Calculated properties

crystal, symmetry, case, method, remark, result, experiment
In3AlP3As, Pmm2, -, PET-OMat-S (machine-learned potential), -, min. optical phonon freq. at Γ (imag. as negative) 55.01 cm⁻¹, -
tetragonal ordered ZnTe0.2Se0.8, I-4m2, interstitial Se (Se_i), HSE06, -, transition level ε(+1/0) measured from the VBM 0.28 eV; transition level ε(+1/0) measured down from the CBM 1.79 eV, -
"In–Hf–Sn–O glass (20.2 at.% In, 10.6 at.% Hf, 5.9 at.% Sn and 63.3 at.% O)", -, -, r²SCAN with HSE06's shift, a learned potential made the glass, RI at 633 nm 2.070, -
K3U4O12, R-3m, -, r²SCAN+U, -, largest sphere-integrated spin magnetic moment 0.92 Bohr magnetons, -
hexagonal MgNa2Pb, P6_3/mmc, -, r2SCAN, -, L* 79; CIELAB a* -5; CIE b* 8; C* 10, -
W2MoTe2Se4, P-6m2, "Se vacancy, site 2h at 1/3 2/3 0.25", r²SCAN+rVV10 with HSE06 band edges, -, "ZPL (h⁺ capture at q = -1) 0.86 eV; d_FC (hole capture, initial charge state -1) 0.09 eV; mean phonon energy of the q → q + 1 hole-capture transition with q = -1 17 meV; lower bound on the Huang–Rhys factor S for hole capture in charge state -1 5.4; crossing-point barrier for nonradiative multiphonon hole capture by the center in charge state -1 1.58 eV; vertical emission energy for radiative hole capture by the -1 state 0.77 eV", -
cubic carbon (C), Fd-3m, Si–As defect pair (Si_C–As_C), r2SCAN, -, binding energy for As_C^{+1} + Si_C^{0} ⇌ (As_C–Si_C)^{+1} (energy released on pairing) -1.96 eV, -
monoclinic Al2Ni4Y3, C2/m, -, r2SCAN, -, bare intraband plasma frequency ħω_p 3.67 eV; lowest of the three principal unscreened plasma energies 2.69 eV; lowest plasmon energy 13.91 eV; −ε′/ε″ (633 nm) 0.23; solar energy absorption of an opaque layer 38 %; luminous transmittance of a 10 nm thick film 28 %, -
trigonal Nb3S4, P-3m1, -, r²SCAN+rVV10, -, L* 67; CIELAB a* 0.00; CIE b* -3; C* 3, -
triclinic Bi3O7Ru, P-1, -, HSE06, -, E_f -1.1 eV per atom, -
monoclinic ordered CdSiAs1.5P0.5, C2, holes, HSE06 + SOC, -, peak τ-scaled power factor σS²/τ at 300 K under the constraint abs(S) ≥ 100 μV K⁻¹ 6.4 ×10¹⁰ W/(m K² s), -
rhombohedral Ag3Bi2CsK2, R-3m, -, r²SCAN+rVV10, -, root-mean-square displacement of Cs along one axis at 0 K 0.051 angstrom; root-mean-square displacement of K along one axis at 0 K 0.068 angstrom; root-mean-square displacement of Ag along one axis at 0 K 0.052 angstrom; root-mean-square displacement of Bi along one axis at 0 K 0.039 angstrom, -
L12 scandium trialuminide, -, spin-orbit: if heavy, r²SCAN with the coupling to phonons, -, Sommerfeld constant from r2SCAN with any spin-orbit coupling correction included 3.30 mJ/(mol K²), -
triclinic ordered GeSe0.25S0.75, P-1, "Se-on-Ge antisite defect (Se_Ge), Wyckoff position 2i (0.24, 0.86, 0.37), at the chemical potential limit that most favours the defect", r²SCAN+rVV10 with HSE06 band edges, further charges may be stable, defect formation energy at mid-gap 1.98 eV, -
triclinic C13H13N4O7P, P-1, -, r²SCAN+rVV10, -, energy above the ground-state hull 510 meV atom⁻¹; cohesive energy E_c 4.75 eV per atom; mass per unit volume 1.68 g/cc, -
K3Cr2P3S12, P21/c, -, r²SCANh, -, local spin moment on Cr 2.79 Bohr magnetons, -
Mg2Zr2NiPtZn2, P-4m2, -, r2SCAN, -, product of resistivity and electron mean free path along the least favourable axis 20.5 ×10⁻¹⁶ Ω m², -
B1 scandium monosulfide, -, "+3.6% [110] uniaxial strain, lateral dimensions fixed", HSE06, -, computed electronic band gap 0.0 eV, "unstrained ScS (Fm-3m): band gap 0 eV (a metal, no gap)"
monoclinic BiS3Y, P2_1/m, holes, HSE06 + SOC, -, Seebeck coefficient at 900 K and a carrier concentration of 1e+18 cm⁻³ 618 uV/K; Seebeck coefficient at 900 K and a carrier concentration of 1e+19 cm⁻³ 420 uV/K; Seebeck coefficient at 900 K and a carrier concentration of 1e+20 cm⁻³ 230 uV/K; Seebeck coefficient at 900 K and a carrier concentration of 1e+21 cm⁻³ 89 uV/K, -
orthorhombic BaClNO3, Pnma, K at the Ba position (K_Ba), HSE06, further charges may be stable, transition level ε(0/-1) measured from the VBM 0.98 eV; transition level ε(0/-1) measured down from the CBM 3.91 eV, -
tetragonal CLaSnY2, P4/mmm, -, r2SCAN, -, R at λ = 450 nm 39 %; R at λ = 550 nm 42 %; R at λ = 633 nm 40 %; R at λ = 650 nm 40 %, -
InAl2P2As, P3m1, -, PBEsol, -, directional harmonic mean hole mass ⟨1/m_h*⟩⁻¹ 0.246 mₑ, -
Cd2ZnS2Te, Imm2, -, PBEsol, -, volume per atom 26 Å³/atom, -
ordered Hf0.5Zr0.5O2, Pmn2_1, -, PET-OMAD-S (machine-learned potential), -, bulk elastic modulus 236 GPa, -